Simulation summary

compound & space group & theory & result & lab value \\
\hline
rutile SnO2 & P42/mnm & r²SCAN & mean atomic volume V_at (T = 300 K) 12.18 A^3/atom; crystal density (300 K) 6.85 g/cc; bulk modulus K_0 in the static approximation 203 GPa; bulk modulus at 0 K 198 GPa; bulk modulus at 300 K 197 GPa; isobaric heat capacity at 300 K 55.8 J/(mol K) & volume = 11.92 Å³/atom (diffraction), density = 7.02 g/cm³ (cassiterite, mean value for mineral), bulk modulus = 212.31 GPa (rutile, 298 K, adiabatic, Hill average from single-crystal constants, ultrasonic pulse), heat capacity = 52.59 J/(mol K) (cassiterite, 298 K) \\
Cu3 Ge2 Mg2 & C2/m & r²SCAN & ΔE_hull 101 meV per atom; cohesive energy 3.35 eV per atom; DOS(E_F) 0.29 per eV per atom; γ_bare 4.83 mJ/(mol K²); crystallographic density D_x 5.88 g/cc & - \\